{"compound": "K2HoScS4", "space_group": "P2/m", "method": "DFT-HSE06", "remark": "4f levels left out", "theoretical minimum vertical gap between the valence and conduction bands [eV]": 2.98}
{"compound": "cubic antiperovskite Ca3PN", "method": "DFT-HSE06", "theoretical minimum vertical gap between the valence and conduction bands [eV]": 1.63}
{"compound": "kyanite (Al2SiO5)", "space_group": "P-1", "method": "GW (G₀W₀@r²SCAN)", "theoretical minimum vertical gap between the valence and conduction bands [eV]": 9.46, "renormalisation factor Z at the valence-band maximum": 0.82, "renormalisation factor Z at the conduction-band minimum": 0.86, "experimental value": "band gap 9.4 eV (kyanite, 300 K, normal-incidence specular reflectance)"}
{"compound": "carlinite (Tl2S)", "method": "DFT-HSE06", "theoretical minimum vertical gap between the valence and conduction bands [eV]": 1.50, "theoretical E_gap with SO coupling [eV]": 1.22, "theoretical min. direct gap (incl. SOC) [eV]": 1.34, "experimental value": "band gap 1.12 eV (anti-CdI2-type superstructure, optical absorption)"}
{"compound": "BiBaO2F", "space_group": "P21/m", "method": "DFT-HSE06", "theoretical minimum vertical gap between the valence and conduction bands [eV]": 4.31, "theoretical E_gap with SO coupling [eV]": 3.83, "theoretical min. direct gap (incl. SOC) [eV]": 4.26}
{"compound": "CaGe(PO4)2", "space_group": "C2/c", "method": "DFT-HSE06", "theoretical minimum vertical gap between the valence and conduction bands [eV]": 6.70}
{"compound": "CrGdTeO6", "space_group": "P-31c", "method": "r²SCAN+U", "theoretical minimum vertical gap between the valence and conduction bands [eV]": 3.26, "theoretical E_gap with SO coupling [eV]": 3.23}
{"compound": "copper molybdenum oxide (Cu2MoO4)", "space_group": "Fddd", "method": "DFT-HSE06", "theoretical minimum vertical gap between the valence and conduction bands [eV]": 2.17, "theoretical E_gap with SO coupling [eV]": 2.03}
{"compound": "TlIn3S5", "space_group": "C2/m", "method": "DFT-r2SCAN", "theoretical minimum vertical gap between the valence and conduction bands [eV]": 2.20, "theoretical E_gap with SO coupling [eV]": 2.10}
{"compound": "cesium copper scandium bromide (Cs2CuScBr6)", "space_group": "Fm-3m", "method": "DFT-HSE06", "theoretical minimum vertical gap between the valence and conduction bands [eV]": 3.62, "theoretical E_gap with SO coupling [eV]": 3.45}
{"compound": "rubidium silver copper fluoride (Rb3AgCu2F9)", "space_group": "P-3m1", "method": "DFT-HSE06", "theoretical minimum vertical gap between the valence and conduction bands [eV]": 0.56}
{"compound": "chalcopyrite CuAlS2", "space_group": "I-42d", "system": "on the r2SCAN structure", "method": "DD-RSH-CAM with spin-orbit coupling", "theoretical minimum vertical gap between the valence and conduction bands [eV]": 3.94, "experimental value": "band gap 3.49 eV (300 K, optical)"}